{"formula": "yttrium platinum oxide (YPt2O6)", "sg": "P-31m, no. 162", "xc": "r²SCAN", "volume [Å³ per atom]": 12.5}
{"formula": "rubidium cadmium zirconium fluoride (RbCdZrF7)", "sg": "Cmcm, no. 63", "xc": "HSE06", "computed least direct gap [eV]": 7.54, "computed band gap with spin-orbit coupling [eV]": 7.53}
{"formula": "Ca2HNaO9Si3", "sg": "P-1, no. 2", "case": "negative charge carriers (e⁻)", "xc": "r2SCAN with spin–orbit coupling", "Seebeck coefficient at 300 K (doping 1e+18 per cm³) [μV/K]": -399, "Seebeck coefficient at 300 K (doping 1e+19 per cm³) [μV/K]": -209, "Seebeck coefficient at 300 K (doping 1e+20 per cm³) [μV/K]": -66}
{"formula": "barium strontium copper arsenide (Ba2SrCu3As3)", "sg": "R32, no. 155", "case": "R32 order with 42% unlike pairs", "xc": "r²SCAN", "energy of formation [eV per atom]": -0.91}
{"formula": "magnesium niobium ruthenium selenide (MgNb2RuSe6)", "sg": "C2/m, no. 12", "xc": "r²SCAN", "computed least direct gap [eV]": 0.92}
{"formula": "scandium thallium antimonide (Sc10Tl3Sb3)", "sg": "P-62m, no. 189", "xc": "r²SCAN", "energy of formation [eV per atom]": -0.69}
{"formula": "Pt-Ag compound PtAg", "sg": "P4/nmm, no. 129", "xc": "r²SCAN", "volume [Å³ per atom]": 16.1}
{"formula": "monoclinic AlNbO4", "case": "Nb-on-Al antisite defect", "xc": "DD-RSH-CAM", "transition level above valence band (+2/+1) [eV]": 4.30, "transition level below conduction band (+2/+1) [eV]": 1.93, "transition level above valence band (+1/0) [eV]": 4.70, "transition level below conduction band (+1/0) [eV]": 1.53, "transition level above valence band (0/-1) [eV]": 5.11, "transition level below conduction band (0/-1) [eV]": 1.12}
{"formula": "CO2", "sg": "P4_2/mnm, no. 136", "case": "at 4 GPa", "experiment": "CO2 (Pa-3) at ambient pressure: volume 14.82 Å³/atom (150 K, diffraction)", "xc": "PET-MAD-S 1.6+D3(BJ) (machine-learned potential)", "volume [Å³ per atom]": 11.4}
{"formula": "Yb in contact with Ge (111)", "xc": "r2SCAN with HSE06 band edges", "electron barrier [eV]": 0.343, "hole barrier [eV]": 0.309}
{"formula": "W-Pd-Pt compound WPdPt2", "sg": "P4/mmm, no. 123", "xc": "r²SCAN", "colour CIELAB (L*)": 84, "colour CIELAB (a*)": -1, "colour CIELAB (b*)": -1, "colour CIELAB (C*)": 1}
{"formula": "manganese nickel arsenide (MnNiAs)", "sg": "Pnma, no. 62", "xc": "r²SCAN", "electrons per atom (filled shells, As 4p)": 4.1, "band centre from the Fermi level (filled shells, As 4p) [eV]": -5.08}
{"formula": "chromium manganese cobalt silicide (CrMnCoSi)", "sg": "F-43m, no. 216", "xc": "r²SCAN", "magnetisation [T]": 0.52, "spin polarisation at Fermi level [%]": 100}
{"formula": "Nb-Pd compound Nb4Pd5", "sg": "I4/mmm, no. 139", "xc": "r²SCAN", "bulk modulus [GPa]": 198}
{"formula": "C11H15N3O6", "sg": "P-1", "xc": "r2SCAN+rVV10", "mean Bader charge (C) [e]": 0.31, "mean Bader charge (H) [e]": 0.32, "mean Bader charge (O) [e]": -1.00, "mean Bader charge (N) [e]": -0.76}
{"formula": "Sr2Rh2Al", "sg": "C2/c", "xc": "r²SCAN", "colour CIELAB (L*)": 77, "colour CIELAB (a*)": -2, "colour CIELAB (b*)": 5, "colour CIELAB (C*)": 5}
{"formula": "tungsten telluride (WTe2)", "sg": "P-6m2, no. 187", "xc": "r2SCAN shifted to the HSE06 gap with spin–orbit coupling", "computed onset above band gap [eV]": 0.03, "onset of direct absorption at 10 per μm [eV]": 1.67, "direct absorption at 589 nm [per μm]": 20, "efficiency of an ideal solar cell 0.5 μm thick by direct absorption [%]": 31.2}
{"formula": "Y3RhGa5", "sg": "P-62m", "xc": "r²SCAN", "permittivity at 633 nm (ε1)": 8.1, "permittivity at 633 nm (ε2)": 24}
{"formula": "interface between In (101) and NaCl (110) (rock salt type)", "xc": "r2SCAN+rVV10", "remark": "this method failed a lab check: a work of adhesion's change between two substrates", "work of separation [J/m²]": 0.33, "work of adhesion (at most twice the metal's surface energy) [J/m²]": 0.33, "contact angle [degrees]": 111}
{"formula": "Mg4PbSeTe4", "sg": "I4/mmm, no. 139", "xc": "PBEsol", "remark": "without LO-TO splitting", "top optical phonon [cm⁻¹]": 216}
{"formula": "titanium cobalt silicide (TiCoSi)", "sg": "Pnma, no. 62", "case": "-2.4% biaxial strain in the (001) plane", "xc": "MGGAC", "density of states within about 0.4 eV of the Fermi level [states/eV per atom]": 0.704}
{"formula": "Cs2Ca2US6", "sg": "C2/m", "xc": "r2SCAN+rVV10", "energy above hull [meV/atom]": 35, "cohesive energy [eV/atom]": 4.61, "density [g/cm³]": 3.79, "formation energy with spin-orbit coupling [eV/atom]": -1.862}
{"formula": "zirconium platinum antimonide (Zr6PtSb2)", "sg": "P-62m, no. 189", "case": "+3.6% biaxial strain in the (11-20) plane, other dimensions held", "xc": "r²SCAN", "mean distance to the nearest neighbour [Å]": 2.927, "shortest distance from Sb to its first shell of neighbours [Å]": 3.040, "longest distance from Sb to its first shell of neighbours [Å]": 3.128}
{"formula": "grandidierite (Al3BMgO9Si)", "xc": "r²SCAN", "energy of formation [eV per atom]": -3.14}
{"formula": "C15H14BrNO", "sg": "P-1, no. 2", "xc": "r2SCAN+rVV10 shifted to the HSE06 gap", "refractive index at 589 nm (at 6° from b)": 1.71, "refractive index at 589 nm (at 32° from a)": 1.86, "refractive index at 589 nm (at 46° from c)": 1.90}
{"formula": "Lu2Ru2O7", "sg": "Fd-3m", "xc": "r²SCAN", "energy above hull [meV/atom]": 0.0, "cohesive energy [eV/atom]": 6.16, "density [g/cm³]": 8.69}
{"formula": "GaIn3P2Sb2", "sg": "Amm2, no. 38", "xc": "PBEsol", "elastic Debye temperature [K]": 244.2}
{"formula": "Fe-Pt compound Fe8Pt", "sg": "I4/mmm, no. 139", "case": "(100)-oriented surface, 17.1 Å film", "xc": "MEAM (force field)", "surface energy [J/m²]": 2.50}
{"formula": "cubic Laves phase HfW2", "xc": "r²SCAN", "unscreened plasma energy of free electrons [eV]": 4.62, "lowest plasmon [eV]": 21.62, "sunlight absorbed by an opaque piece [%]": 42, "daylight through a 10 nm film [%]": 13, "mean interband ε2 from 800 to 2500 nm": 24}
{"formula": "Ra4Cu2Sc2O9", "sg": "Fmmm", "xc": "r2SCAN+U", "net moment [μB per atom]": 0.00}
{"formula": "GaSn4Te5", "sg": "Immm", "xc": "r2SCAN+rVV10", "nearest neighbours (Ga–Te) [Å]": 3.05, "nearest neighbours (Sn–Te) [Å]": 3.10}
{"formula": "barium neodymium ruthenium oxide (Ba3NdRu2O9)", "sg": "P6_3/mmc, no. 194", "xc": "r²SCAN", "mean Bader charge (Ba) [e]": 1.61, "mean Bader charge (Nd) [e]": 2.16, "mean Bader charge (Ru) [e]": 1.94, "mean Bader charge (O) [e]": -1.21}